Computed values

We ran hybrid DFT (HSE06) on orthorhombic Ce3Cu4Ge4 (No. 71) and found that its calculated energy gap is 0.0 eV. When rhombohedral MoCu (No. 166) is calculated with optB88-vdW, the calculated energy gap is 0.0 eV. We ran r2SCAN+rVV10 on Sr2EuAsCl3 (P4/mmm) and found that its calculated energy gap is 0.5 eV. When InGaO2(OH)2 (P21/m) is calculated with HSE06+D3, the calculated energy gap is 4.5 eV. We ran hybrid DFT (HSE06) on CuBS2 (I-42d) and found that its calculated energy gap is 2.8 eV. In experiments on it, the band gap is 3.61 eV (powder, UV-Vis diffuse reflectance). When KHCl2 (P21/m) (on the lattice of TlHCl2) is calculated with BEEF-vdW (remark: doubtful: it relaxed to a cell whose proportions differ from the given one's by over 8%), the calculated energy gap is 4.9 eV. We ran PBEsol+DMFT on hexagonal CrSnO2 (No. 194) (+0.75% isotropic strain within the (11-20) plane) and found that its calculated energy gap is 0.0 eV. We ran hybrid DFT (HSE06) on calcium ferrite-type magnesium aluminate and found that its calculated energy gap is 7.1 eV. We ran DFT-PBEsol on the (001) surface of ZrInSn (Cmcm) (10.4 Å film) and found that its calculated energy gap is 0.0 eV. When orthorhombic KLiHfO3 (No. 63) is calculated with hybrid DFT (HSE06), the calculated energy gap is 5.8 eV. When monoclinic CsSrCrS4 (No. 11) is calculated with hybrid DFT (HSE06), the calculated energy gap is 0.9 eV. We ran hybrid DFT (HSE06) on Li2AgOsCl8 (P-1) and found that its calculated energy gap is 0.8 eV.